First-principles data

Crystal, Symmetry, Method, K0 [GPa], experimental value
CoPd7, Fm-3m, DFT-r2SCAN, 182, -
NbTa2VC3, R3m, PET-OMat-S (machine-learned potential), 248, -
W13Mo3, "Amm2, #38", DFT-r2SCAN, 311, -
Sr2CaAsN, P4/mmm, r2SCAN+rVV10, 58, -
Sc3Ti2NbN6, "C2/m, #12", DFT-r2SCAN, 259, -
HfTiVSi6, "Cm, #8", DFT-PBEsol, 153, -
IrPt4Cu9Ga2, "I4/mmm, #139", r2SCAN+rVV10, 205, -
CdGa4P4Se, R3m, PET-OMAD-S (machine-learned potential), 72, -
Ti4Ga5Al, P4/m, DFT-r2SCAN, 119, -
La2Cu3Ge, Pmm2, PET-MAD-S 1.6 (machine-learned potential), 76, -
molybdenum tetrafluoride, "I4/mmm, #139", r2SCAN+U+rVV10, 67, -
B2 MgAg, Pm-3m, "PET-OMAD, Reuss's bound at 300 K, on a structure that the potential relaxed and DFT didn't", 61, "bulk modulus 68.6 GPa (beta', single crystal, 77 K, from single-crystal elastic constants)"
Mg2ZnO3, Immm, DFT-r2SCAN, 175, -
Hg4Zn4Se7S, "P1, #1", MACE-MPA-0 (machine-learned potential), 48, -
Mg2HgZnTe4, "I-42m, #121", DFT-r2SCAN, 41, -
Zn4IrCu, "I4/mmm, #139", DFT-PBEsol, 121, -
LiCaSi2, "Pnma, #62", DFT-r2SCAN, 51, -
Ti4N, "Pm-3m, #221", DFT-r2SCAN, 164, -
SrCoO6At, "P312, #149", PET-MAD-S 1.6 (machine-learned potential), 99, -
PdPbF6, "R-3m, #166", DFT-r2SCAN, 70, -
Mg3Pd4Cd2, P-3m1, MACE-MPA-0 (machine-learned potential), 80, -
CsBrF, "I4/mmm, #139", r2SCAN+rVV10, 23, -
AlB2-type tantalum diboride, -, optB88-vdW, 300, "bulk modulus 336.3 GPa (AlB2-type hexagonal, powder, equation of state from high-pressure X-ray diffraction)"
Ba2Sr2Bi2S, "I4/mmm, #139", r2SCAN+rVV10, 34, -
ThGa2, "P6/mmm, #191", DFT-r2SCAN, 101, -
Mn3W(PO4)6, "R3, #146", r2SCAN+U, 73, -
NaSrYH6, P3, DFT-r2SCAN, 41, -
NiGaGe, "F-43m, #216", DFT-r2SCAN, 120, -
Ge3SeTe2, "P3m1, #156", PET-MAD-S 1.6 (machine-learned potential), 32, -
double perovskite Sr2GdNbO6, -, DFT-r2SCAN, 144, -
ZrFeCoSi2, I-4m2, DFT-r2SCAN, 198, -
B1 calcium polonide, -, r2SCAN+rVV10, 37, -